First-principles data

formula & symmetry & case & method & remark & result & measured \\
\hline
K3P(10-10)/AlGaAs2(100) [zincblende (110)] interface & - & - & r2SCAN+rVV10 & - & work of separation per unit area 0.67 J/m2; minimum distance across the interface d_min 2.31 Å; interface dipole potential step ΔV -2.52 eV & - \\
Fe4Co & R-3m, no. 166 & - & r2SCAN+SOC & - & μ_orb of Co (spins ∥ c) 0.064 μB; m_orb(Co) for M ∥ a 0.064 μB & - \\
SnGeSi6 & Cm, no. 8 & - & DFT-HSE06 & - & highest zone-center phonon frequency of the computed cell 515.0 cm-1; ΔE_mix vs. C2/m SnSi3 and C2/m GeSi3 0.019 meV per atom & - \\
RuIr3(110) & P4/mmm, no. 123 & film 9.5 angstroms in thickness & DFT-HSE06 & doubtful & mean density of states in a window of roughly ±0.2 eV centred on EF 0.786 states/eV per atom & - \\
LiCd2AlS4 & I-42m, no. 121 & - & AM05 & - & calculated Eg^dir 2.359 eV & - \\
BaGe2O5 & Cmce, no. 64 & - & G0W0@r2SCAN & - & calculated fundamental band gap from G₀W₀ 4.70 eV & - \\
C16H20N2 & P21/c, no. 14 & - & r2SCAN+rVV10 & - & mean Bader effective charge QB of C 0.12 e; mean Bader effective charge QB of H 0.03 e; mean Bader effective charge QB of N -1.27 e & - \\
ZnNi17O18(SeO3)2 & R-3m, no. 166 & - & r2SCAN+U & - & modulus of elasticity in shear 50 GPa; elastic modulus 134 GPa & - \\
AsO2 & C2/c, no. 15 & - & r2SCAN shifted to the HSE06 gap & - & E_onset (direct absorption, α = 1/μm) 3.82 eV; calculated blueshift of the absorption onset from the bandgap 0.30 eV; E_onset (direct absorption, α = 10/μm) 4.27 eV; direct absorption coefficient at 589 nm 0.00 per μm; ideal solar cell efficiency η (thickness L = 0.5 μm, direct absorption) 0.6 % & - \\
CaZn3In & I4mm, no. 107 & lattice fixed to that of BaZn3In & DFT-PBEsol & without LO-TO splitting & highest optical phonon frequency at Γ 159 cm-1 & - \\
Ti2I3Br3 & P-62m & - & r2SCAN+U+rVV10 shifted to the HSE06 gap & - & ordinary index no at 589 nm (E ⊥ c) 2.32; index of refraction along c at a wavelength of 589 nm 2.48 & - \\
TiGe2(010)/hexagonal MoS2(0001) interface & - & - & r2SCAN+rVV10 & this method failed a lab check: work of separation & work of separation per unit area 0.37 J/m2 & - \\
Li2ZnGeO4 & Pc & temperature: 300, mass of: Li, mass: 108.0 & Boltzmann equation in r2SCAN, with Li's mass set to 108 & - & average lattice thermal conductivity at 300 K (BTE, r2SCAN) with the atomic mass of one element changed 8.94 W m⁻¹ K⁻¹; phonon thermal conductivity κph in the highest-κ direction at 300 K, from the Boltzmann equation with r2SCAN and a modified mass for one element 9.65 W m⁻¹ K⁻¹; r2SCAN BTE phonon thermal conductivity κph in the direction of poorest heat conduction at 300 K, with one element assigned a different mass 8.49 W m⁻¹ K⁻¹; κL,max/κL,min at 300 K (r²SCAN, BTE, mass of one element modified) 1.14; mean phonon thermal conductivity of the isotopically pure crystal at 300 K from the Boltzmann transport equation in r2SCAN, with the mass of one element altered 9.43 W m⁻¹ K⁻¹; mean relative phonon linewidth at 300 K (BTE, r2SCAN, one element's mass changed) 2.13 % & - \\
rock-salt MgS & Fm-3m & on the r2SCAN structure & RPA & - & E_coh 3.81 eV atom⁻¹ & cohesive energy 185 kcal/mol (six-coordinate structure) \\
TiVIn2 & P4/mmm, no. 123 & - & DFT-r2SCAN & - & V quadrupolar coupling magnitude 1.14 MHz; highest zero-field quadrupole resonance frequency of the V nuclei 0.244 MHz; EFG Vzz (In) -11.7 ×10²¹ V/m²; asymmetry parameter η of the In EFG tensor 0.00; In quadrupolar coupling magnitude 218 MHz; highest zero-field quadrupole resonance frequency of the In nuclei 36.4 MHz & - \\
BaSr2CaPt & P4/mmm & - & DFT-r2SCAN & - & bare conduction-electron plasma energy Ep 2.82 eV; minimum principal-axis bare plasma energy ħω_p,min 2.76 eV; lowest plasmon frequency 6.35 eV; Q_LSP (−ε′/ε″) at 633 nm 1.1; solar absorptance αs (opaque) 42 %; luminous transmittance T_lum for a 10 nm thin film 61 % & - \\
MnPd6In & P4/mmm & (001) surface, ending in PdIn over 2 Pd and, on the other side, ending in 2 Pd over MnPd & DFT-r2SCAN & - & surface energy averaged over both terminations 1.40 J/m2; mean surface stress (fxx + fyy)/2 (tension positive) 2.3 N/m & - \\
Ti5Ge & Cmmm & (110) surface, ending in Ti over Ti, Ti, Ti and Ge & DFT-r2SCAN & - & work function Φ 3.6 eV & - \\
Ag2Al2Te3Se & C2 & - & DFT-HSE06 & - & calculated electronic band gap 2.1 eV & - \\
Ca3Pt8Cu & R3m, no. 160 & - & DFT-r2SCAN & - & plasma energy ħω_p 4.36 eV; rms band velocity at the Fermi level 4.70 ×10⁵ m/s; ρ0λ product 13.4 ×10⁻¹⁶ Ω m²; minimum plasma frequency 4.34 eV; Drude plasma energy (maximum over directions) 4.42 eV; best-axis ρλ 12.7 ×10⁻¹⁶ Ω m² & - \\
beta-cristobalite SiO2 & I-42d, no. 122 & uniaxial strain ∥ [110]: +2% & DFT-PBEsol & without LO-TO splitting & highest optical phonon frequency at Γ 1119 cm-1 & unstrained SiO2 (P42/mnm): highest zone-centre phonon 966.2 cm⁻¹ (Raman) \\
Li3UO4 & I4/mmm, no. 139 & - & r2SCAN+U & - & incompressibility 104 GPa & - \\
Mg2Al2Te4Se & P-3m1, no. 164 & uniaxial strain ∥ [1-100]: +1% & HSE06+D3 & doubtful: the cell may not be fully relaxed & average volume per atom 28 Å^3/atom & - \\
Cs6H5I & C2/m, no. 12 & - & r2SCAN+rVV10 shifted to the HSE06 gap & - & E_onset (direct absorption, α = 1/μm) 3.93 eV; calculated blueshift of the absorption onset from the bandgap 0.03 eV; E_onset (direct absorption, α = 10/μm) 4.04 eV; direct absorption coefficient at 589 nm 0.00 per μm; ideal solar cell efficiency η (thickness L = 0.5 μm, direct absorption) 0.1 % & - \\
Ta2W & I4/mmm & (110) surface, ending in Ta2W over Ta2W & DFT-r2SCAN & - & outward relaxation of surface Ta atoms relative to the slab center -0.08 Å; outward relaxation of surface W atoms relative to the slab center -0.08 Å & - \\
Mn4IrTe5 & P63/mmc, no. 194 & double counting: fixed, bands: r2scan, kelvin: 600 & r2SCAN+DMFT at 600 K with a fixed double counting & - & DMFT magnetic-ion character of the band-edge states (lesser of the two edge values, 0 if there is no gap or a broad band defines it) 0.00 %; DMFT average long-lived local moment per Mn atom 4.13 μB & - \\
Ti3Au4In & P4/mmm & - & DFT-r2SCAN & - & plasma energy ħω_p 4.14 eV; rms band velocity at the Fermi level 4.24 ×10⁵ m/s; ρ0λ product 13.3 ×10⁻¹⁶ Ω m²; minimum plasma frequency 3.35 eV; Drude plasma energy (maximum over directions) 4.48 eV; best-axis ρλ 12.2 ×10⁻¹⁶ Ω m² & - \\
K2SeS5 & P1, no. 1 & - & r2SCAN+rVV10 & - & effective mass mn* for electrons 21° away from [01−1] 0.74 m₀; effective mass mn* for electrons 17° away from [110] 2.0 m₀; effective mass mn* for electrons 24° away from [10−1] 3.0 m₀ & - \\
Cu2ZnGeTe3S & Cm, no. 8 & electrons as charge carriers & r2SCAN+SOC & The undoped crystal's own electrons and holes change the coefficient by 10 μV/K or more up to 10¹⁹ per cm³ at 300 K, up to 10²⁰ at 600 K and up to 10²⁰ at 900 K, and the second set's often at heavier doping and lower temperature too. Those values hang on the overlap, and on giving electrons and holes the same relaxation time. r2SCAN can close a real gap. HSE06 gives these bands a gap of 0.41 eV & maximum power factor per unit relaxation time (PF/τ) for Seebeck magnitudes ≥ 100 μV/K at 600 K 9.5 ×10¹⁰ W/(m K² s); maximum power factor per unit relaxation time (PF/τ) for Seebeck magnitudes ≥ 100 μV/K at 900 K 21 ×10¹⁰ W/(m K² s) & - \\
FrOsF6 & R-3m, no. 166 & - & DFT-PBEsol & - & net magnetic moment μ 0.4 μ_B/atom & - \\
La3AgGeS7(10-10) & P63, no. 173 & S-terminated, with S and La beneath & DFT-r2SCAN & - & filled surface-state position with respect to the VB maximum 0.21 eV; direction-averaged surface stress (tensile positive) 0.6 N/m & - \\
CuSn & P21/m, no. 11 & - & DFT-HSE06 & - & calculated electronic band gap 0.0 eV & - \\